Computed values

When amorphous GeSbTeSe (atomic ratio Ge:Sb:Te:Se = 8:29:10:53) is calculated with r2SCAN+rVV10 (remark: a learned potential made the glass; this method failed its lab check; its conductivities tend to be low), the κ_AF at 600 K is 0.157 W m-1 K-1.
We ran HSE on O on C's site next to S on C's site in C in Fd-3m (remark: O_C–S_C(0) has rearranged away from the named sites) and found that its complex binding energy for (O_C-S_C)× formed from O_C× + S_C× (positive means attraction) is 5.90 eV.
When InTaO₄ (indium tantalate) in I4₁md, tetragonal is calculated with r²SCAN, the modulus of rigidity (G) is 82.6 GPa, the Young's modulus (Y) is 219 GPa, the transverse contraction ratio is 0.33, the mass per unit volume is 8.09 g/cm^3, the B is 210 GPa and the A^U is 2.7. In experiments on InTaO4 (P2/c), the bulk modulus is 179 GPa (powder, X-ray diffraction under pressure).
We ran rVV10 on H₃OCl in R3m, rhombohedral and found that its calculated lowest direct bandgap is 4.964 eV.
When MgCu4In in F-43m is calculated with r²SCAN, the mean energy for a set of vacant lattice sites is 1.17 eV.
We ran r2SCAN+rVV10 shifted to the HSE06 gap on C₁₀H₈Cl₂Cu₂N₂ in P1̄, triclinic and found that its long-wavelength refractive index is 1.93, its high-frequency dielectric constant is 3.71, its index of refraction n for 589 nm light is 2.02, its double refraction at long wavelengths is 0.411, its optical birefringence at 589 nm is 0.474 and its direct absorption edge (α = 1 μm⁻¹) is 3.13 eV.
We ran r2SCAN+rVV10 on LaBaAsO in Pmc2₁, orthorhombic and found that its distance between the nearest lanthanum and oxygen atoms is 2.33 angstrom, its distance between the nearest barium and oxygen atoms is 2.55 angstrom and its distance between the nearest lanthanum and arsenic atoms is 3.12 angstrom.
When Bi₃Te₄ in R3̄m, rhombohedral is calculated with r2SCAN+rVV10, the volume per atom is 34.5 Å^3/atom.
When GaYSr in P4/nmm, tetragonal is calculated with MACE-MPA-0 (machine-learned potential), the volume per atom is 32.4 Å^3/atom.
When AuLaBaTeSe₂ in Cmcm, orthorhombic is calculated with r2SCAN + SOC, the conductivity-to-relaxation-time ratio (undoped, a direction, 900 K) is 0.0030 ×10¹⁸ per Ω m s, the b-axis electrical conductivity per relaxation time σ/τ of the undoped material at 900 K is 0.00045 ×10¹⁸ per Ω m s and the relaxation-time-normalized electrical conductivity of the undoped crystal parallel to the c axis at 900 K is 0.0012 ×10¹⁸ per Ω m s.
We ran GGA-PBEsol on GaRhPdTi in I4̄m2, tetragonal and found that its lowest Γ-point phonon frequency excluding acoustic modes (imaginary reported as negative) is 118.3 1/cm.
We ran r²SCAN on the 193Ir Mössbauer resonance in Ga₂IrTi₅ in I4/mmm, tetragonal and found that its Ir Mössbauer isomer shift with respect to iridium metal is 1.87 mm/s.
When amorphous GeSiTeSe (atomic ratio Ge:Si:Te:Se = 12:15:38:35) is calculated with r2SCAN+rVV10 (remark: a learned potential made the glass), the vibrational specific heat (harmonic, T = 100 K) is 0.191 J/g·K, the vibrational specific heat (harmonic, T = 150 K) is 0.224 J/g·K, the vibrational specific heat (harmonic, T = 200 K) is 0.243 J/g·K, the vibrational specific heat (harmonic, T = 250 K) is 0.254 J/g·K, the vibrational specific heat (harmonic, T = 300 K) is 0.261 J/g·K and the vibrational specific heat (harmonic, T = 400 K) is 0.269 J/g·K.
We ran r²SCAN on a (100)-oriented PdSrSi surface in P2₁3, cubic (top layer Si, then Sr) and found that its isotropic surface stress f (tensile positive) is 0.7 N/m.
When Mn₂PaGe₂ in I4/mmm, tetragonal is calculated with r²SCAN, the mass per unit volume is 9.06 g/cm^3, the E_compound − E_competing phases is -70 meV atom⁻¹, the E_coh per atom is 4.55 eV atom⁻¹ and the density of states at the Fermi level is 0.54 per eV per atom.
When La on Sr's site in SrZrF6 in Cmme (in the growth that favours it most) is calculated with r2SCAN with HSE06 band edges (remark: further charges may be stable), the formation energy at the VBM for charge state +1 is -6.53 eV.
When a (101)-oriented Al₄Fe₈U surface in I4/mmm, tetragonal (top layer Fe, then Al and, on the other side, top layer UFe₂Al₂, then Fe) is calculated with r²SCAN, the average surface energy of the two slab faces is 1.94 J/m2 and the average tensile surface stress (τ_11 + τ_22)/2 is 0.2 N/m.
We ran GGA-PBEsol on Ba2MgIn3 in Cm (-1.5% biaxial strain in the (001) plane) and found that its lowest Γ-point phonon frequency excluding acoustic modes (imaginary reported as negative) is 57.66 1/cm.
We ran r²SCAN on PaSrNaO₄ in Imma, orthorhombic and found that its Sr quadrupolar coupling constant C_Q (absolute value) is 68.3 MHz, its highest-frequency Sr NQR line is 10.5 MHz, its EFG tensor eigenvalue V_zz for Pa is 54.4 ×10²¹ V/m² and its EFG asymmetry parameter η at the Pa site is 0.82.
When C13H13F2IN2 in P-1 is calculated with r2SCAN+rVV10, the distance between the nearest carbon and hydrogen atoms is 1.08 angstrom, the distance between the nearest carbon and nitrogen atoms is 1.34 angstrom, the distance between the nearest carbon and fluorine atoms is 1.35 angstrom, the nearest-neighbour spacing d(C–C) is 1.38 angstrom and the distance between the nearest carbon and iodine atoms is 2.11 angstrom.
When Ti₆P₂O in C2/m, monoclinic is calculated with r²SCAN, the mean ε2 over 800–2500 nm (interband only, no Drude term) is 38.
When TiSc₂O₅ in Cmcm, orthorhombic (+1.6% equibiaxial strain in (001)) is calculated with r²SCAN (remark: doubtful), the CBM effective mass is 3.94 m₀.
When ScZrCo2 in Fm-3m is calculated with r²SCAN, the average Sc Bader charge is 1.47 e, the average Zr Bader charge is 1.32 e and the average Co Bader charge is -1.40 e.
We ran HSE06+D3 on InSH in Pm and found that its CBM effective mass is 0.32 m₀.
When Y₈CSe₃S₃ in R3̄m, rhombohedral is calculated with r²SCAN, the average QTAIM atomic volume of Y is 18.3 Å^3, the average QTAIM atomic volume of C is 21.8 Å^3, the average QTAIM atomic volume of Se is 32.1 Å^3 and the average QTAIM atomic volume of S is 28.1 Å^3.
We ran r²SCAN on Sr3Au4Al4 in I-43m and found that its Sr 4d contribution to N(E_F) in states per eV per Sr atom is 1.14, its Au 5d contribution to N(E_F) in states per eV per Au atom is 0.10 and its Al 3p contribution to N(E_F) in states per eV per Al atom is 0.70.
When TiPdTeO₆ in P3̄1c, trigonal is calculated with r²SCAN, the CBM effective mass is 9.60 m₀.
We ran r2SCAN+rVV10 on PaSbS4 in C2/m and found that its average QTAIM atomic volume of Pa is 19.0 Å^3, its average QTAIM atomic volume of Sb is 20.4 Å^3 and its average QTAIM atomic volume of S is 29.9 Å^3.
When ordered Ta₀.₅Nb₀.₅ in Cmme, orthorhombic (lattice parameters set to TaW values) is calculated with r2SCAN+SOC, the mean density of states in a window of roughly ±0.2 eV centred on E_F is 1.302 states/eV per atom and the mean carrier speed at the Fermi energy is 4.673 10⁵ m/s.
When Zr substituting for Al (site 2 of 2) in D022 VAl3 in I4/mmm (16.7% Zr) is calculated with r²SCAN, the mean density of states in a window of roughly ±0.4 eV centred on E_F is 0.523 states/eV per atom.
When EuRa₂TeO₆ in Fm3̄m, cubic is calculated with r2SCAN+U, the site-averaged Eu spin moment (incl. induced contributions) is 6.99 Bohr magnetons.
When MgSb₆ in P3̄1m, trigonal is calculated with r2SCAN+rVV10, the mass per unit volume is 5.14 g/cm^3, the E_compound − E_competing phases is 184 meV atom⁻¹, the E_coh per atom is 2.59 eV atom⁻¹ and the density of states at the Fermi level is 0.21 per eV per atom.